{"formula": "TiMoAl₂ intermetallic", "sg": "I4/mmm", "xc": "PBE", "formation energy from the elements [eV/atom]": -0.32}
{"formula": "Ba2ZnBiN", "sg": "P21/m", "xc": "r²SCAN+rVV10", "ρ [g/cm3]": 5.81, "cohesive energy per atom [eV/atom]": 3.41}
{"formula": "zinc-blende GaSb", "sg": "F-43m", "case": "at 8 GPa", "observed": "GaSb (zinc blende, F-43m) at ambient pressure: band gap = 0.73 eV (300 K, direct)", "xc": "PBE", "calculated band gap Eg [eV]": 0.68}
{"formula": "B11 ZrAg", "sg": "P4/nmm", "case": "ε_[110] = +1.2%, uniaxial", "observed": "unstrained ZrAg (P4/nmm): volume = 19.85 Å³/atom (diffraction)", "xc": "rVV10", "average volume per atom [Å3/atom]": 20.7}
{"formula": "CoF₃ (cobalt trifluoride)", "sg": "C2/c", "observed": "CoF3 (R-3c): volume = 12.09 Å³/atom (diffraction)", "xc": "HSE06", "average volume per atom [Å3/atom]": 13.0}
{"formula": "N1 P1 S2", "sg": "C222₁", "xc": "r²SCAN+rVV10", "total magnetic moment per atom [μB/atom]": 0.00}
{"formula": "AgBr (silver bromide)", "sg": "Cmcm", "xc": "vdW-DF-cx", "total magnetic moment per atom [μB/atom]": 0.00}
{"formula": "Co4 Cs1 I1 S4", "sg": "Cmmm", "xc": "r²SCAN", "remark": "the magnetic order is undecided", "total magnetic moment per atom [μB/atom]": 0.24}
{"formula": "monoclinic cadmium hydroxide", "observed": "volume = 9.85 Å³/atom (diffraction)", "xc": "r²SCAN+D3", "average volume per atom [Å3/atom]": 9.8}
{"formula": "Ca1 H3 O3 Rb1", "sg": "R3c", "xc": "r²SCAN+rVV10", "average volume per atom [Å3/atom]": 12.5}
{"formula": "lutetium magnesium scandium selenide (LuMgScSe₄)", "sg": "Imma", "case": "gap: G0W0, wavelength: 450, thickness: 500", "xc": "G0W0@r²SCAN", "calculated G0W0 band gap used for the scissor correction of the spectrum [eV]": 2.91}
{"formula": "PbSnO₃ (lead metastannate)", "sg": "R-3", "observed": "PbSnO3 (phase not stated): density = 8.1 g/cm³", "xc": "r²SCAN", "ρ [g/cm3]": 7.13, "decomposition energy (negative if stable) [meV per atom]": 20, "cohesive energy per atom [eV/atom]": 4.54}